Simulation summary

Compound; Symmetry; Functional; Remark; Bulk over shear modulus; Longitudinal sound speed [km/s]; Transverse sound speed [km/s]; Mean sound speed [km/s]; Debye temperature [K]; Minimum lattice thermal conductivity [W/(m K)]; experiment
BaRhAl4; Pmma, #51; r²SCAN; metallic, and in good metals electrons carry most of the heat; 1.47; 4.98; 2.98; 3.29; 352; 0.79; -
Hf3MnAl3Ge2; P-62m; r²SCAN; metallic, and in good metals electrons carry most of the heat; 1.51; 5.22; 3.09; 3.42; 399; 0.97; -
CoPt2; P-3m1, #164; r²SCAN; metallic, and in good metals electrons carry most of the heat; 2.54; 4.50; 2.29; 2.56; 316; 0.86; -
Ti5Ta5Nb2; P-1; r²SCAN; metallic, and in good metals electrons carry most of the heat; 3.57; 4.49; 2.03; 2.29; 261; 0.70; -
ScRu2Ga; P4/mmm; r²SCAN; metallic, and in good metals electrons carry most of the heat; 2.25; 5.68; 3.00; 3.35; 405; 1.1; -
Ni3Cu3Zn2B; P-62m, #189; r²SCAN; metallic, and in good metals electrons carry most of the heat; 2.89; 5.31; 2.58; 2.90; 390; 1.2; -
BaSrTiS4; P21/m; r2SCAN+rVV10; -; 2.80; 3.92; 1.93; 2.16; 215; 0.48; -
Hf3Ni4Bi2Sb2; I-42m, #121; r²SCAN; -; 1.75; 4.37; 2.49; 2.77; 301; 0.69; -
Mg2CrWO6; P21/c, #14; r2SCAN+U; -; 2.04; 7.23; 3.93; 4.39; 605; 1.8; -
Ta8Zn; I4/mmm, #139; r²SCAN; metallic, and in good metals electrons carry most of the heat; 3.52; 4.09; 1.86; 2.09; 239; 0.64; -
C12H14N2O3; P-1, #2; r2SCAN+rVV10; -; 2.94; 3.68; 1.78; 2.00; 292; 0.97; -
Zr4In3; P6/mmm, #191; r²SCAN; metallic, and in good metals electrons carry most of the heat; 1.38; 5.20; 3.16; 3.49; 370; 0.81; -
Sr3Co2RhO9; C2; r2SCAN+U; -; 2.77; 6.04; 2.98; 3.35; 436; 1.3; -
ZnTe; Cmcm, #63; r2SCAN+rVV10; metallic, and in good metals electrons carry most of the heat; 1.77; 3.21; 1.82; 2.03; 208; 0.45; ZnTe (F-43m): longitudinal speed of sound 3.8 km/s (298 K), Debye temperature 225 K (from low-temperature elastic constants, on a single crystal)
Ti4RhIr; C2/m, #12; r²SCAN; metallic, and in good metals electrons carry most of the heat; 1.86; 5.97; 3.34; 3.72; 447; 1.1; -
MgNb2Se4; C2/m; r²SCAN; metallic, and in good metals electrons carry most of the heat; 1.81; 4.64; 2.62; 2.91; 315; 0.73; -
Sr3Ni4Cu4; I-43m; r²SCAN; metallic, and in good metals electrons carry most of the heat; 2.16; 4.43; 2.37; 2.65; 299; 0.73; -
Hg3AsSe4I; P63mc, #186; r2SCAN+rVV10; -; 1.99; 2.54; 1.39; 1.55; 151; 0.31; -
Cu2As4S3Cl2; P21/m, #11; r2SCAN+rVV10; -; 1.89; 3.24; 1.81; 2.01; 213; 0.48; -
KCdSb; P4/nmm, #129; r2SCAN+rVV10; -; 1.92; 3.10; 1.72; 1.92; 181; 0.37; longitudinal speed of sound 2.688 km/s (tetragonal, ceramic, 300 K, ultrasonic echometer), transverse speed of sound 1.565 km/s (tetragonal, ceramic, 300 K, ultrasonic echometer), mean speed of sound 1.736 km/s (polycrystal)
KEr2CuSe4; Cmcm, #63; r²SCAN; -; 1.71; 3.81; 2.18; 2.42; 247; 0.53; -
CsBe2H5; P4132, #213; r²SCAN; -; 1.33; 4.33; 2.65; 2.93; 376; 0.99; -
Ca6Ir7Al16; Fm-3m, #225; r²SCAN; metallic, and in good metals electrons carry most of the heat; 1.62; 5.82; 3.39; 3.76; 433; 1.0; -
Sc6CS5; C2/m; r²SCAN; metallic, and in good metals electrons carry most of the heat; 1.46; 7.51; 4.49; 4.97; 575; 1.4; -
FePd3; Pmmn, #59; r²SCAN; metallic, and in good metals electrons carry most of the heat; 3.76; 4.81; 2.13; 2.40; 294; 0.85; -
K2Pt(CN)4I2; P21/c; r²SCAN; -; 1.56; 2.54; 1.49; 1.65; 175; 0.39; -
Sr3Se2S; Immm; r2SCAN+rVV10; -; 1.51; 4.65; 2.76; 3.05; 295; 0.59; -
Ca2Ir2Zn; Immm, #71; r²SCAN; metallic, and in good metals electrons carry most of the heat; 2.32; 4.19; 2.19; 2.45; 267; 0.64; -
Mg8Al; I4/mmm; r²SCAN; metallic, and in good metals electrons carry most of the heat; 1.69; 6.38; 3.67; 4.07; 434; 0.98; -
Ta2IrPd; P4/mmm, #123; r²SCAN; metallic, and in good metals electrons carry most of the heat; 2.46; 4.74; 2.44; 2.73; 323; 0.84; -
Sc2Ti2Ge2N; I4/mmm, #139; r²SCAN; metallic, and in good metals electrons carry most of the heat; 1.83; 6.58; 3.70; 4.12; 482; 1.2; -
Sc6AgGa5; Cmmm, #65; r²SCAN; metallic, and in good metals electrons carry most of the heat; 2.22; 5.08; 2.70; 3.01; 337; 0.82; -